Calculated properties

MoRuB (space group Pnma) by r²SCAN → distance between the nearest ruthenium and boron atoms 2.11 Å, distance between the nearest molybdenum and boron atoms 2.40 Å
SrTaAsO$_6$ (space group P312), hole carriers by HSE06 with spin–orbit coupling (remark: The holes are so heavy that they may hop rather than move in bands, which the calculation assumes) → Seebeck coefficient (1e+18 cm⁻³ doping, 900 K) 885 μV K⁻¹, Seebeck coefficient (1e+19 cm⁻³ doping, 900 K) 687 μV K⁻¹, Seebeck coefficient (1e+20 cm⁻³ doping, 900 K) 489 μV K⁻¹, Seebeck coefficient (1e+21 cm⁻³ doping, 900 K) 290 μV K⁻¹
Ag(110) on Te$_2$O$_5$(001), fit 3 by r²SCAN+rVV10 (remark: this method failed a lab check: work of separation) → interface separation energy 0.631 J m⁻²
Sr3Mg2Cu2Sb4 (space group P-3m1) by r²SCAN+rVV10 and r²SCAN → effective LO phonon energy ħω_LO 21 meV
ZnBe$_3$Te$_4$(210) slab (space group P$\bar{4}$3m), half a plane of Be termination above Te, from the bulk band edges by r²SCAN → surface ionisation energy 5.50 eV
CdGe$_2$O$_5$ (space group P$\bar{1}$) by r²SCAN shifted to the HSE06 gap → refractive index in the long-wavelength limit 1.89, ε$_∞$ 3.59, real refractive index (589 nm) 1.93, zero-frequency electronic birefringence Δn(0) 0.041, Δn at 589 nm 0.042, Abbe number (ν$_d$) 40
Pt (space group R-3m) by PET-OMat-S (machine-learned potential) → softest optical mode frequency at q = 0 (negative if unstable) 37.31 cm-1
La$_2$MgMoO$_6$ (space group P$\bar{1}$) by r²SCAN+U → largest local spin moment inside an integration sphere 1.07 μB
FeNi$_7$B$_4$ (space group Cmm2) by HSE06 (remark: doubtful) → bulk modulus 236 GPa
K$_2$PtTe$_2$ (space group Immm) by r²SCAN with spin–orbit coupling (remark: The undoped crystal's own electrons and holes change the coefficient by 10 μV/K or more up to 10¹⁹ per cm³ at 900 K, and the second set's often at heavier doping and lower temperature too. Those values, of which some even have their sign reversed, hang on the gap, and on giving electrons and holes the same relaxation time. r2SCAN usually makes a gap too narrow. HSE06 gives these bands a gap of 1.39 eV) → thermoelectric power of the undoped crystal parallel to the a axis at 600 K -518 μV K⁻¹, thermoelectric power of the undoped crystal parallel to the a axis at 900 K -333 μV K⁻¹, intrinsic Seebeck coefficient along the b axis at 600 K -613 μV K⁻¹, intrinsic Seebeck coefficient along the b axis at 900 K -451 μV K⁻¹, intrinsic c-axis thermopower at 600 K 707 μV K⁻¹, intrinsic c-axis thermopower at 900 K 553 μV K⁻¹
Nb$_2$BN(010) slab (space group Cmcm) by r²SCAN → E$_{vac}$ − E$_F$ 2.85 eV
zinc blende GaSb, P interstitial migration, q=+1 by r²SCAN → 3D migration barrier 0.63 eV
Pt$_5$CdGe (space group P4/mmm) by r²SCAN → mean Bader atomic volume of platinum 18.1 Å3, mean Bader atomic volume of cadmium 13.1 Å3, mean Bader atomic volume of germanium 10.9 Å3
D019 MgCd$_3$, neutral Mg vacancy, under magnesium-rich conditions by r²SCAN → formation energy 0.31 eV
rock salt SnTe (space group Fm$\bar{3}$m) by BLYP → a 6.598 Å [expt.: a = 6.33 Å (rock-salt, 300 K)]
Ho2Co3Ga5 (space group Ibam) by r²SCAN → formation energy from the elements -0.47 eV/atom
HfS$_2$ (space group Fd$\bar{3}$m), F atom occupying a S lattice site, in the growth limit that most favours this defect by r²SCAN with HSE06 band edges → E$_{form}$ (E$_F$ at midgap) -0.25 eV
Ca$_4$RhCuZn$_2$ (space group P$\bar{6}$m2) by r²SCAN+rVV10 → rhodium 4d occupation number per atom 9.0, occupied Rh 4d band center relative to the Fermi level -2.03 eV, copper 3d occupation number per atom 9.9, occupied Cu 3d band center relative to the Fermi level -3.22 eV, zinc 3d occupation number per atom 10, occupied Zn 3d band center relative to the Fermi level -7.37 eV
C$_{13}$H$_{15}$N$_3$O$_2$S (space group P$\bar{1}$) by r²SCAN+rVV10 → average volume per atom 9.3 Å3/atom
NbSeS (space group P$\bar{6}$m2) by r²SCAN+rVV10 → magnetisation μ$_{0M}$ 0.15 T, DOS spin polarization at E$_F$ -57 %
WOF4 (space group I4) by r²SCAN+rVV10 → average volume per atom 13.2 Å3/atom [expt.: WOF4 (C2/m): volume 14.86 Å³/atom (diffraction)]
Na$_2$UTeO$_7$ (space group Ama2), 300 K by r²SCAN → heat-carrier mean free path (median) 13 nm, thermal-conductivity-weighted median phonon group velocity 2.5 km s⁻¹, τ$_{median}$ of heat-conducting phonons 4.7 ps
Fe$_3$Ga (space group I4/mmm) by r²SCAN → C$_{abs}$/V of a small sphere in water (400–700 nm) 16 μm²/μm³, C$_{abs}$/V of a small sphere in water (700–1350 nm) 6.4 μm²/μm³
NiSe$_2$ (space group P$\bar{3}$m1), under biaxial strain of -2.4% in the (0001) plane by HSE06+D3(BJ) → theoretical VBM–CBM gap 0.00 eV